Simulation summary

- In2SeTe (P63mc): DFT-HSE06 calculated direct band gap 1.21 eV, mass per unit volume 5.13 g cm⁻³, ΔE vs. competing phases 19 meV per atom
- c-BN, -3% [110] uniaxial strain: DFT-PBEsol average volume per atom 5.7 Å^3/atom; vs experiment: unstrained BN (F-43m): volume 5.91 Å³/atom (diffraction)
- K2CuIO6 (P-3m1): DFT-r2SCAN mass per unit volume 3.91 g cm⁻³, atomization energy per atom 3.30 eV atom⁻¹
- Li9Cr2F15 (P-1): r2SCAN+U mass per unit volume 3.07 g cm⁻³, ΔE vs. competing phases 21 meV per atom
- CN2Sc4Sn (P3m1): DFT-r2SCAN ΔHf -1.42 eV atom⁻¹
- In6As5Sb (Cm): PET-OMAD-S (machine-learned potential) Debye temperature ΘD from the average sound velocity 224.9 K
- Ta2MoTc (Fm-3m): time-dependent LDA position of the main maximum of −Im(1/ε) in TD-DFT 23.9 eV
- tetragonal BiClO (P4/nmm): G0W0 from HSE06 minimum direct G0W0 band gap (HSE06 starting point) 4.73 eV, smallest vertical gap relative to the band gap Eg, both from HSE06-based G₀W₀ 0.46 eV; vs experiment: smallest direct gap 3.5 eV (298 K, optical absorption)